amorphous Hf50Al39Si11 oxynitride with 13% N was studied in r2SCAN+rVV10 (remark: a learned potential made the glass), where its mean Born charge (Al) equals 2.91 e, its mean Born charge (Hf) equals 4.69 e, its mean Born charge (N) equals -2.66 e, its mean Born charge (O) equals -2.23 e and its mean Born charge (Si) equals 3.50 e.
A neutral B_{As} center in B3NPAs [Cm] (supercell of 24 atoms) was studied in HISS, where its density of states within about 0.4 eV of the Fermi level equals 0.069 states/eV per atom.
Within r2SCAN meta-GGA, Pb2As2O5 [P21/c] is found to have a rms displacement at 298 K (O, a) of 0.132 Å, a rms displacement at 298 K (O, b) of 0.131 Å and a rms displacement at 298 K (O, c) of 0.131 Å.
Within r2SCAN meta-GGA, AmCm3Zr4O14 [R-3m] is found to have an electrons per atom (filled shells, Cm 5f) of 7.1, a band centre from the valence band top (filled shells, Cm 5f) of -2.19 eV, an electrons per atom (filled shells, Zr 4d) of 1.7, a band centre from the valence band top (filled shells, Zr 4d) of -4.82 eV, an electrons per atom (filled shells, O 2p) of 4.9 and a band centre from the valence band top (filled shells, O 2p) of -3.82 eV.
Within r2SCAN meta-GGA, a (10-12) slab of Mg2CaAs2 [P-3m1] is found to have a surface energy of 0.8 J/m².
In experiments on unstrained ZnMoO4 (P2/c), the band gap is 3.17 eV (powder, diffuse reflectance). Within HISS, ZnMoO4 (zinc molybdenum oxide) [P21/c] (under biaxial strain of -0.5% in the (001) plane) is found to have a computed smallest direct gap of 6.512 eV.
TlTi2C [P63/mmc] was studied in r2SCAN meta-GGA, where its states at Fermi level with spin-orbit coupling equals 0.30 per eV per atom.
Within HSE06 hybrid DFT, neutral vanadium on the manganese site in Al2Ir2Mn2VTa [P-4m2] (supercell of 32 atoms) is found to have a density of states within about 0.4 eV of the Fermi level of 0.059 states/eV per atom, a spin polarisation near the Fermi level of -88.99 %, a net spin moment of the cell of 2 μB and a largest spin moment on one atom of 2.088 μB.
Within r2SCAN meta-GGA, AlZnCu2Se4 [I-42m] is found to have a field gradient Vzz (Se) of 5.60 ×10²¹ V/m² and a field gradient's asymmetry (Se) of 0.17.
When Fe2As (P4/nmm) is measured, the ordered moment is 1.28 μB (for Fe, 290 K, Fe I site). Within optB86b-vdW, Fe2As [P4/nmm] is found to have a spin moment of Fe of 2.13 μB.
Within r2SCAN+rVV10 with HSE06 band edges, F-43m CdS(110) on Imma NiFe2O4(100) [spinel (110)] is found to have a valence offset (film less substrate) of -0.03 eV and a conduction offset (film less substrate) of -0.44 eV.
K3BSe3 [C2/c] was studied in r2SCAN+rVV10 shifted to the HSE06 gap, where its onset of direct absorption at 1 per μm equals 3.78 eV, its computed onset above band gap equals 0.63 eV, its onset of direct absorption at 10 per μm equals 4.10 eV, its direct absorption at 589 nm equals 0.00 per μm and its efficiency of an ideal solar cell 0.5 μm thick by direct absorption equals 0.6 %.